First-principles data

[r²SCAN+U ΔSCF, scaled to measurement] Ba2LuHfHO5 [Pmc21]: estimated energy of Ce³⁺'s lowest 4f-5d absorption = 2.38 eV
[r²SCAN+U ΔSCF, scaled to measurement] NaLi2Gd2AlSi2O8F4 [Ibca]: estimated energy of Ce³⁺'s lowest 4f-5d absorption = 2.84 eV
[r²SCAN+U ΔSCF, scaled to measurement] Ca₂AcPI₄ [P3m1, No. 156], site: Ca: estimated energy of Ce³⁺'s lowest 4f-5d absorption = 2.41 eV
[PBEsol ΔSCF, scaled to measurement] BaSrLuSi2O2S4F3 [P-4m2]: estimated energy of Ce³⁺'s lowest 4f-5d absorption = 2.71 eV